crystal	space group	theory	result	observed
Tb2Ni3B6	Cmmm	r2SCAN meta-GGA	ΔE_hull 14 meV per atom; DOS at the Fermi level 0.31 per eV per atom; unrenormalised electronic heat capacity coefficient 8.1 mJ/(mol K²); crystal density 8.01 g/cm³; M_tot (excl. 4f) 0.57 μB per formula unit	-
Pd₄MgLa₂Si₃	P-4m2	r2SCAN meta-GGA	ΔE_hull 32 meV per atom; E_coh per atom 4.89 eV atom⁻¹; DOS at the Fermi level 0.42 per eV per atom; unrenormalised electronic heat capacity coefficient 10.0 mJ/(mol K²); crystal density 7.13 g/cm³	-
MnCuS₂	I-42d	r2SCAN meta-GGA	ΔE_hull 14 meV per atom; E_coh per atom 3.95 eV atom⁻¹; DOS at the Fermi level 0.45 per eV per atom; unrenormalised electronic heat capacity coefficient 4.24 mJ/(mol K²); crystal density 4.00 g/cm³	-
SrPtAs	I41md	r2SCAN meta-GGA	ΔE_hull 0.0 meV per atom; E_coh per atom 4.61 eV atom⁻¹; DOS at the Fermi level 0.36 per eV per atom; unrenormalised electronic heat capacity coefficient 2.55 mJ/(mol K²); crystal density 8.53 g/cm³; formation energy per atom including spin-orbit coupling -1.138 eV atom⁻¹	SrPtAs (P63/mmc): Sommerfeld coefficient 7.32 mJ/(mol K²)
Mn₂Cu₂Eu₃Ba₂O₁₂	I4/mmm	r2SCAN+U	ΔE_hull 10 meV per atom; DOS at the Fermi level 0.42 per eV per atom; unrenormalised electronic heat capacity coefficient 20.8 mJ/(mol K²); crystal density 7.25 g/cm³	-
ZnTi₄Hf	P4/mmm	r2SCAN meta-GGA	ΔE_hull 67 meV per atom; E_coh per atom 4.46 eV atom⁻¹; DOS at the Fermi level 1.19 per eV per atom; unrenormalised electronic heat capacity coefficient 16.80 mJ/(mol K²); crystal density 6.86 g/cm³; formation energy per atom including spin-orbit coupling -0.035 eV atom⁻¹	-
InMoV₂	P4/mmm	r2SCAN meta-GGA	ΔE_hull 67 meV per atom; E_coh per atom 4.39 eV atom⁻¹; DOS at the Fermi level 0.35 per eV per atom; unrenormalised electronic heat capacity coefficient 3.28 mJ/(mol K²); crystal density 8.12 g/cm³	-
Fe₅YP₃	Pnma	r2SCAN meta-GGA	ΔE_hull 22 meV per atom; E_coh per atom 4.80 eV atom⁻¹; DOS at the Fermi level 0.46 per eV per atom; unrenormalised electronic heat capacity coefficient 9.81 mJ/(mol K²); crystal density 6.39 g/cm³	-
LaMgNi2P2	P-3m1	r2SCAN meta-GGA	ΔE_hull 35 meV per atom; E_coh per atom 4.58 eV atom⁻¹; DOS at the Fermi level 0.48 per eV per atom; unrenormalised electronic heat capacity coefficient 6.84 mJ/(mol K²); crystal density 5.93 g/cm³	-
RhRuMnSi	F-43m	r2SCAN meta-GGA	ΔE_hull 15 meV per atom; E_coh per atom 5.55 eV atom⁻¹; DOS at the Fermi level 0.34 per eV per atom; unrenormalised electronic heat capacity coefficient 3.24 mJ/(mol K²); crystal density 9.20 g/cm³	-
AuIrBa₄	C2/c	r2SCAN+rVV10	ΔE_hull 43 meV per atom; E_coh per atom 3.73 eV atom⁻¹; DOS at the Fermi level 0.55 per eV per atom; unrenormalised electronic heat capacity coefficient 7.74 mJ/(mol K²); crystal density 5.91 g/cm³; formation energy per atom including spin-orbit coupling -0.315 eV atom⁻¹	-
CaPtSn	Pnma	r2SCAN meta-GGA	ΔE_hull 0.0 meV per atom; E_coh per atom 4.68 eV atom⁻¹; DOS at the Fermi level 0.38 per eV per atom; unrenormalised electronic heat capacity coefficient 2.67 mJ/(mol K²); crystal density 8.75 g/cm³; formation energy per atom including spin-orbit coupling -0.979 eV atom⁻¹	-
AgCuLa₂As₂O₂	P-4m2	r2SCAN meta-GGA	ΔE_hull 62 meV per atom; E_coh per atom 5.11 eV atom⁻¹; DOS at the Fermi level 0.49 per eV per atom; unrenormalised electronic heat capacity coefficient 9.20 mJ/(mol K²); crystal density 6.92 g/cm³	-
AlMg₅La₆	Cmmm	r2SCAN meta-GGA	ΔE_hull 10 meV per atom; E_coh per atom 3.15 eV atom⁻¹; DOS at the Fermi level 0.98 per eV per atom; unrenormalised electronic heat capacity coefficient 27.6 mJ/(mol K²); crystal density 4.42 g/cm³	-
Cu12AuGa3	P4/mmm	r2SCAN meta-GGA	ΔE_hull 10 meV per atom; E_coh per atom 3.75 eV atom⁻¹; DOS at the Fermi level 0.27 per eV per atom; unrenormalised electronic heat capacity coefficient 10.4 mJ/(mol K²); crystal density 9.80 g/cm³; formation energy per atom including spin-orbit coupling -0.082 eV atom⁻¹	-
InZn₂Ca₃	P4/mmm	r2SCAN meta-GGA	ΔE_hull 41 meV per atom; E_coh per atom 2.28 eV atom⁻¹; DOS at the Fermi level 0.52 per eV per atom; unrenormalised electronic heat capacity coefficient 7.32 mJ/(mol K²); crystal density 3.94 g/cm³	-
Au₂AgPd	P4/mmm	r2SCAN meta-GGA	ΔE_hull 0.0 meV per atom; E_coh per atom 3.58 eV atom⁻¹; DOS at the Fermi level 0.28 per eV per atom; unrenormalised electronic heat capacity coefficient 2.60 mJ/(mol K²); crystal density 15.09 g/cm³; formation energy per atom including spin-orbit coupling -0.124 eV atom⁻¹	-
Mn₅Te₈	P-3m1	r2SCAN+rVV10	ΔE_hull 16 meV per atom; E_coh per atom 3.31 eV atom⁻¹; DOS at the Fermi level 0.37 per eV per atom; unrenormalised electronic heat capacity coefficient 11.2 mJ/(mol K²); crystal density 6.35 g/cm³; formation energy per atom including spin-orbit coupling -0.443 eV atom⁻¹	-
BiNi₂La₅	I4/mcm	r2SCAN meta-GGA	ΔE_hull 57 meV per atom; E_coh per atom 4.36 eV atom⁻¹; DOS at the Fermi level 0.89 per eV per atom; unrenormalised electronic heat capacity coefficient 16.72 mJ/(mol K²); crystal density 7.31 g/cm³; formation energy per atom including spin-orbit coupling -0.446 eV atom⁻¹	-
Ca2CoAuN	P4/mmm	r2SCAN meta-GGA	ΔE_hull 28 meV per atom; E_coh per atom 4.16 eV atom⁻¹; DOS at the Fermi level 0.39 per eV per atom; unrenormalised electronic heat capacity coefficient 4.60 mJ/(mol K²); crystal density 6.48 g/cm³; formation energy per atom including spin-orbit coupling -0.740 eV atom⁻¹	-
BaZn2GaGe	I4mm	r2SCAN meta-GGA	ΔE_hull 11 meV per atom; E_coh per atom 2.77 eV atom⁻¹; DOS at the Fermi level 0.33 per eV per atom; unrenormalised electronic heat capacity coefficient 3.85 mJ/(mol K²); crystal density 6.29 g/cm³	-
OsCuPbO₅	C2/c	r2SCAN meta-GGA	ΔE_hull 33 meV per atom; E_coh per atom 4.69 eV atom⁻¹; DOS at the Fermi level 0.10 per eV per atom; unrenormalised electronic heat capacity coefficient 1.84 mJ/(mol K²); crystal density 8.36 g/cm³; formation energy per atom including spin-orbit coupling -1.021 eV atom⁻¹	-
Mn₃SbP₄O₁₆	Cm	r2SCAN+U	ΔE_hull 69 meV per atom; DOS at the Fermi level 0.12 per eV per atom; unrenormalised electronic heat capacity coefficient 7.0 mJ/(mol K²); crystal density 3.79 g/cm³	-
Ru₆Ta₂C	Fm-3m	r2SCAN meta-GGA	ΔE_hull 0.0 meV per atom; E_coh per atom 7.13 eV atom⁻¹; DOS at the Fermi level 0.46 per eV per atom; unrenormalised electronic heat capacity coefficient 9.81 mJ/(mol K²); crystal density 13.35 g/cm³; formation energy per atom including spin-orbit coupling -0.319 eV atom⁻¹	-
In₄MgSc₂Y	R-3m	r2SCAN meta-GGA	ΔE_hull 108 meV per atom; E_coh per atom 3.36 eV atom⁻¹; DOS at the Fermi level 0.56 per eV per atom; unrenormalised electronic heat capacity coefficient 10.64 mJ/(mol K²); crystal density 5.84 g/cm³	-
Sc₂TeSe	R3m	r2SCAN meta-GGA	ΔE_hull 43 meV per atom; E_coh per atom 4.78 eV atom⁻¹; DOS at the Fermi level 0.12 per eV per atom; unrenormalised electronic heat capacity coefficient 1.16 mJ/(mol K²); crystal density 5.43 g/cm³; formation energy per atom including spin-orbit coupling -1.563 eV atom⁻¹	-
Cr3Si-type triniobium aluminide (Nb3Al)	-	r2SCAN meta-GGA	ΔE_hull 37 meV per atom; E_coh per atom 5.95 eV atom⁻¹; DOS at the Fermi level 1.65 per eV per atom; unrenormalised electronic heat capacity coefficient 15.52 mJ/(mol K²); crystal density 7.29 g/cm³	Sommerfeld coefficient 43.2 mJ/(mol K²) (A15), density 7.29 g/cm³
Ti₆Ge₂Sb	P-62m	r2SCAN meta-GGA	ΔE_hull 81 meV per atom; E_coh per atom 4.83 eV atom⁻¹; DOS at the Fermi level 0.45 per eV per atom; unrenormalised electronic heat capacity coefficient 9.54 mJ/(mol K²); crystal density 5.95 g/cm³; formation energy per atom including spin-orbit coupling -0.559 eV atom⁻¹	-
ZnIr₃Sr₃	Cmcm	r2SCAN meta-GGA	ΔE_hull 0.0 meV per atom; E_coh per atom 4.40 eV atom⁻¹; DOS at the Fermi level 0.54 per eV per atom; unrenormalised electronic heat capacity coefficient 8.89 mJ/(mol K²); crystal density 8.92 g/cm³; formation energy per atom including spin-orbit coupling -0.365 eV atom⁻¹	-
ZnPdNbTi	P4mm	r2SCAN meta-GGA	ΔE_hull 81 meV per atom; E_coh per atom 4.48 eV atom⁻¹; DOS at the Fermi level 0.75 per eV per atom; unrenormalised electronic heat capacity coefficient 7.12 mJ/(mol K²); crystal density 8.21 g/cm³	-
KEuFeO3	Cmcm	r2SCAN+U	ΔE_hull 153 meV per atom; DOS at the Fermi level 0.38 per eV per atom; unrenormalised electronic heat capacity coefficient 5.40 mJ/(mol K²); crystal density 4.58 g/cm³	-
InCo₂MnN	P4/mmm	r2SCAN meta-GGA	ΔE_hull 140 meV per atom; E_coh per atom 4.07 eV atom⁻¹; DOS at the Fermi level 0.44 per eV per atom; unrenormalised electronic heat capacity coefficient 5.25 mJ/(mol K²); crystal density 8.49 g/cm³	-